Simulation summary

compound & space group & system & method & remark & highest optical phonon frequency at Γ [cm⁻¹] & expt. \\
\hline
NbMo₂ & I4/mmm & - & PBE & without LO-TO splitting & 255 & - \\
Cu3Au-type Pd₃Sn & - & - & PET-OMAD-S (machine-learned potential) & without LO-TO splitting & 203 & - \\
NaNdTi₂O₆ & Pmc2₁ & - & r²SCAN & without LO-TO splitting & 829 & - \\
perovskite YGaO3 & Pnma & - & r²SCAN & without LO-TO splitting & 676 & - \\
MgCdSe₂ & R3m & lattice fixed to that of MgZnSe₂ & PBE & without LO-TO splitting & 317 & - \\
half-Heusler lithium zinc nitride & - & external pressure of 15 GPa & PET-MAD-S 1.6 (machine-learned potential) & without LO-TO splitting & 558 & - \\
InAl₂N₃ & I4̄m2 & - & PBEsol & without LO-TO splitting & 714 & - \\
BeZnS₂ & P4̄m2 & - & PET-OMat-S (machine-learned potential) & without LO-TO splitting & 551 & - \\
K2CdCl4 & I4/mmm & - & PET-OMat-S (machine-learned potential) & without LO-TO splitting & 233 & - \\
anatase TiO2 & I41/amd & - & PET-OMAD-S (machine-learned potential) & without LO-TO splitting & 612 & highest zone-centre phonon 639 cm⁻¹ (anatase, powder, Raman) \\
dilithium cyanamide (Li₂CN₂) & I4/mmm & - & r²SCAN & without LO-TO splitting & 2057 & highest zone-centre phonon 2035 cm⁻¹ (powder, diffuse-reflectance FTIR) \\
Sb₂Se₂Te & R3̄m & (0001)-plane biaxial strain: +2% & PBE+D3(BJ) & without LO-TO splitting & 184 & - \\